Measurements on bulk Ta2O5 (Amm2) find a band gap of 4.0 eV (powder, diffuse reflectance). The (010) facet of orthorhombic Ta2O5 [Pmmn] (film 13.0 angstroms in thickness) was studied in DFT (PBEsol), where its calculated lowest direct bandgap equals 1.935 eV. In the lab, unstrained CdTe (F-43m) shows a band gap of 1.44 eV. Within HSE06@PBE, zinc-blende CdTe ((001) biaxial strain, ε = +0.5%) is found to have a calculated lowest direct bandgap of 1.421 eV. antifluorite Na2S [Fm-3m] was studied in DFT (PBE), where its calculated lowest direct bandgap equals 2.396 eV. In the lab, InAgO2 (3-layer polytype, R-3m) at ambient pressure shows a smallest direct gap of 3.0 eV (powder, diffuse reflectance). Within HSE06@PBE, delafossite InAgO2 [R-3m] (external pressure of 5 GPa) is found to have a calculated lowest direct bandgap of 2.664 eV. Within GW (G₀W₀@PBE), hexagonal Li3P [P63/mmc] ((11-20) plane strained biaxially by +2%, remaining dimensions unchanged) is found to have a calculated lowest direct bandgap of 2.894 eV. tetragonal B2NP [P-4m2] (uniaxial [001] strain of -0.5%) was studied in GW (G₀W₀@PBEsol), where its calculated lowest direct bandgap equals 1.304 eV. tetragonal AlInSb2 [P-4m2] was studied in DFT-LDA, where its calculated lowest direct bandgap equals 0.609 eV. Within DFT (PBEsol), rhombohedral KO3Br [R3m] ((0001) biaxial strain, ε = +2.4%) is found to have a calculated lowest direct bandgap of 3.631 eV.